C4H4NO (P-1, Z = 4, 293 K, diffraction) was studied experimentally, and its volume of the conventional unit cell equals 362 Å³.
Sr2LaSbO6 (cubic, Fm-3m, 40 atoms per cell) was studied experimentally, and its volume of the conventional unit cell equals 577 Å³.
As measured, V4Ni2N (eta (filled Ti2Ni type), Fd-3m, Z = 16) is found to have a volume of the conventional unit cell of 1280 Å³.
Ti2ReB2 (P4/mbm, Z = 2, diffraction) was studied experimentally, and its volume of the conventional unit cell equals 111 Å³.
MnO (rock-salt (NaCl type), Fm-3m, 8 atoms per cell) was studied experimentally, and its volume of the conventional unit cell equals 90 Å³.
As measured, TlInTe2 (I4/mcm, Z = 4, diffraction) is found to have a volume of the conventional unit cell of 518 Å³.
As measured, Cs2NaLuBr6 (elpasolite (cubic K2NaAlF6 type), Fm-3m, 40 atoms per cell, powder X-ray diffraction) is found to have a volume of the conventional unit cell of 1420 Å³.
Ag2Hg2Te3O12 (P21/c, Z = 2, 295 K, diffraction) was studied experimentally, and its volume of the conventional unit cell equals 520 Å³.